Computed values

* Co2NiBe2B [#63], element: Ni: r2SCAN, harmonic zero-point energy by r2SCAN 68.2 meV per atom, vibrational entropy at 298 K by r2SCAN 99.6 J/(mol K), mean frequency of Ni's vibrations by r2SCAN 236 cm⁻¹, mean force constant of Ni by r2SCAN 222 N/m, root-mean-square displacement of Ni along one axis at 0 K by r2SCAN 0.0372 Å, root-mean-square displacement of Ni along one axis at 298 K by r2SCAN 0.059 Å
* K3TlF4 [#160]: r2SCAN, harmonic zero-point energy by r2SCAN 26.3 meV per atom, vibrational entropy at 298 K by r2SCAN 303.2 J/(mol K), harmonic heat capacity at 298 K by r2SCAN 190.4 J/(mol K)
* LiGeCl3 [P63]: r2SCAN, harmonic zero-point energy by r2SCAN 28.9 meV per atom, vibrational entropy at 298 K by r2SCAN 186.5 J/(mol K), harmonic heat capacity at 298 K by r2SCAN 117.5 J/(mol K)
* tungsten trioxide (WO3) [#161]: r2SCAN+D4, harmonic zero-point energy by r2SCAN 75.2 meV per atom, vibrational entropy at 298 K by r2SCAN 75.2 J/(mol K), harmonic heat capacity at 298 K by r2SCAN 72.4 J/(mol K) [measured: WO3 (P21/c): standard entropy 75.92 J/(mol K) (298.15 K, evaluated compilation), heat capacity 73.1 J/(mol K)]
* Ca26CrS27 [#139]: harmonic phonons (r2SCAN, with PBEsol+U's Born charges) zero-point energy by r2SCAN 37.2 meV per atom, vibrational entropy at 298 K by r2SCAN 1523 J/(mol K), harmonic heat capacity at 298 K by r2SCAN 1242 J/(mol K)
* NaNbOBr4 [P1]: r2SCAN+rVV10, harmonic zero-point energy by r2SCAN 32.1 meV per atom, vibrational entropy at 298 K by r2SCAN 270.9 J/(mol K), harmonic heat capacity at 298 K by r2SCAN 161.0 J/(mol K)